First-principles data

GaAl3As2PSb (space group Pm, #6) by DFT-HSE06 => energy of formation -0.48 eV/atom
CB4Cl6O (space group R3m), at 1.5 GPa by r2SCAN+D3(BJ) => volume 19.2 Å³/atom; vs measured: CB4Cl6O (R3m) at ambient pressure: volume = 22.69 Å³/atom (292 K, diffraction)
NaLi3Pa2S6 (space group C2/m, #12) by DFT-r2SCAN => mean Bader charge (Na) 0.85 e, mean Bader charge (Li) 0.91 e, mean Bader charge (Pa) 2.18 e, mean Bader charge (S) -1.32 e
Hf4AsC2S (space group P-6m2, #187) by DFT-PBEsol => lowest optical phonon at the zone centre (negative if imaginary) 79.02 cm⁻¹, resistivity from phonons at 300 K (in the basal plane) 19.96 μΩ cm, resistivity from phonons at 300 K (along c) 42.30 μΩ cm, electron-phonon coupling constant λ 0.311, electrons' mean free path at 300 K 8.470 nm